Calculated properties

crystal, space group, case, method, remark, result, experiment
NaLiS (sodium lithium sulfide), F-43m, -, hybrid DFT (HSE06), -, theoretical VBM–CBM gap 4.1 eV, -
PtPdGeSi, P21/m, -, DFT (PBE), -, density of states N(E) averaged over approximately EF ± 0.2 eV 0.275 states/eV per atom, -
GdS2, P21/c, -, r²SCAN+rVV10, -, enthalpy of formation -2.0 eV/atom, -
KLuMn2O6 (potassium lutetium manganese oxide), Cmmm, -, DFT (r2SCAN), -, mass per unit volume 6.69 g cm⁻³; energy relative to competing phases 97 meV per atom; E_coh per atom 5.29 eV/atom, -
K3FeAs2 (potassium iron arsenide), Ibam, -, DFT (r2SCAN), -, maximum on-site magnetic moment 3.38 Bohr magnetons; magnetisation μ0M 0.00 T; magnetic energy difference ΔE = E_other − EFM (lowest-energy other order) -381 meV per magnetic atom, -
LiZnAsO4·H2O, Pna21, -, hybrid DFT (HSE06), -, theoretical direct band gap 5.46 eV, -
BOF, Amm2, -, r²SCAN+D4, -, mass per unit volume 2.39 g cm⁻³, -
Fe-Rh-Pt-Cu compound Fe2RhPt4Cu, P4mm, -, DFT (r2SCAN), -, mass per unit volume 15.69 g cm⁻³; energy relative to competing phases 67 meV per atom; E_coh per atom 5.41 eV/atom; D(EF) 0.57 per eV per atom, -
ZrOsAs, P-62m, -, DFT (r2SCAN), -, mass per unit volume 11.93 g cm⁻³; energy relative to competing phases 171 meV per atom; E_coh per atom 6.28 eV/atom; D(EF) 0.70 per eV per atom, -
InGaAlN3 (indium gallium aluminum nitride), P3m1, -, DFT (PBEsol), -, harmonic mean of the directional hole effective masses 0.704 m0, -
W, P6/mmm, -, revPBE, -, density of states N(E) averaged over approximately EF ± 0.2 eV 1.266 states/eV per atom; Fermi-surface average of vF 3.765 10⁵ m/s, -
KNa2Cu3P2 (potassium sodium copper phosphide), R-3m, -, r²SCAN+rVV10, -, mass per unit volume 3.67 g cm⁻³; energy relative to competing phases -30 meV per atom; E_coh per atom 3.25 eV/atom, -
cubic barium difluoride, Fm-3m, "(111)-plane biaxial strain: -3%, cell clamped out of plane", B3LYP, -, theoretical lowest direct bandgap 9.517 eV, unstrained BaF2 (Fm-3m): smallest direct gap = 11.0 eV (far-UV reflectance)
La8Ni2Sb5, P1, -, DFT (r2SCAN), -, enthalpy of formation -1.1 eV/atom, -
LaYGa2O6 (lanthanum yttrium gallium oxide), R32, at 15 gigapascals, DFT (PBEsol), doubtful, harmonic mean of the directional hole effective masses 1.610 m0, -
MnVO3-I, -, "double counting: following, kelvin: 600", "PBEsol+DMFT at 600 K, paramagnetic", -, "theoretical energy gap of the paramagnetic state from dynamical mean-field theory 0.8 eV; max. long-lived local moment mz (DMFT, PM phase) 4.8 Bohr magnetons", -